The electron affinity of the cobalt atom is 0.66 eV. Nickel has an electron affinity of 1.16 eV.